crystal  space group  system  measured  method  remark  calculated energy gap [eV]
BiAgRb<sub>2</sub>Br<sub>6</sub>  Fm-3m  -  -  HSE06 hybrid DFT  -  2.05
antifluorite dimagnesium carbide  -  -  -  PBE0@PBE  -  1.99
SnSi3O8  Cmmm  -  -  DFT-LDA  -  3.69
lithium metaarsenate (LiAsO<sub>3</sub>)  Fddd  -  -  HSE06 hybrid DFT  -  5.38
Y2SiO4(CO3)  P-1  -  -  r2SCAN meta-GGA  -  5.58
PdBaO<sub>2</sub>  Cmcm  -  -  HSE06 hybrid DFT  -  3.41
yttrium barium copper oxide (Ba<sub>2</sub>YCu<sub>3</sub>O<sub>7</sub>)  Pmmm  -  -  r2SCAN meta-GGA  -  0.00
SrIrH7  Cmcm  -  -  HSE06 hybrid DFT  -  3.76
GaScBa<sub>2</sub>Te<sub>5</sub>  Cmc2<sub>1</sub>  -  -  HSE06 hybrid DFT  -  1.19
GeSi5N8  R-3m  -  -  HSE06@PBE  -  3.63
PbTlSCl  Cmc2<sub>1</sub>  -  -  r2SCAN meta-GGA  -  1.61
NaMg4AlP4  C2/m  -  -  HSE06 hybrid DFT  -  1.52
MnLi<sub>2</sub>S<sub>2</sub>  I2<sub>1</sub>2<sub>1</sub>2<sub>1</sub>  -  -  HSE06 hybrid DFT  -  3.91
Mo<sub>7</sub>Ta<sub>4</sub>B<sub>8</sub>  Immm  -  -  GGA-PBE  -  0.00
zirconium vanadate (ZrV<sub>2</sub>O<sub>7</sub>)  P6<sub>3</sub>/mmc  -  ZrV2O7 (Pa-3): optical gap 2.05 eV (ceramic, 298 K, UV-vis absorption)  r2SCAN+U  -  2.90
PtHfSi  F-43m  (111) in-plane biaxial strain of -0.75%  -  GW (G0W0 from PBE)  -  1.66
Ge3N4  P31c  +3.6% uniaxial strain along [0001]  -  PBE+D3(BJ)  -  2.23
CsBi2CuS4  R3m  -  -  HSE06 hybrid DFT  -  0.73
AlBP<sub>2</sub>  R3m  -  -  HSE06@PBE  -  1.21
RbOH·H<sub>2</sub>O  Cmc2<sub>1</sub>  -  -  HSE06 hybrid DFT  -  6.06
Zn<sub>4</sub>B<sub>6</sub>O<sub>13</sub>  I-43m  -  band gap 5.82 eV (powder, absorption spectroscopy)  G0W0 with spin-orbit coupling  -  6.60
strontium nitride chloride (Sr<sub>2</sub>NCl)  R-3m  -  -  r2SCAN+rVV10  -  2.13
RbYS2  R-3m  +1.6% biaxial strain in the (0001) plane  RbYS2 (R-3m): band gap 4.04 eV (doped, band edge in photoluminescence excitation)  HSE06@PBE  -  3.44
ReBaO<sub>3</sub>  P6<sub>3</sub>/mmc  -  -  r2SCAN meta-GGA  -  1.09
ordered PbTe<sub>0.75</sub>Se<sub>0.25</sub>  Pm-3m  -  -  HSE06 hybrid DFT  -  0.43
germanium selenide (GeSe)  Pnma  cell parameters taken from GeS  unstrained GeSe (Pnma): band gap 1.2 eV (optical)  optB88-vdW  -  0.41
AlSrGeH  P3m1  -  -  GGA-PBE  -  0.68
ferroelectric lithium niobate  R3c  (11-20) surface, thickness t = 7.7 Å  bulk LiNbO3 (R3c): optical gap 3.78 eV (single crystal, indirect, non-reduced crystal, optical absorption)  HSE06@PBE  -  4.76
layered LiCoO2  R-3m  at 10 GPa  -  r2SCAN meta-GGA  -  1.95
cesium lead chloride (CsPbCl<sub>3</sub>)  Imma  -  -  HSE06 hybrid DFT  -  3.00
silver tetrafluoroaurate (AgAuF<sub>4</sub>)  P4/mbm  -  -  DD-r2SCANH with spin-orbit coupling  -  3.35
Sr<sub>5</sub>CaN<sub>2</sub>Bi<sub>2</sub>  I4/mmm  -  -  GGA-PBEsol  doubtful: the gap is so narrow that the bands may be crossed or inverted  0.10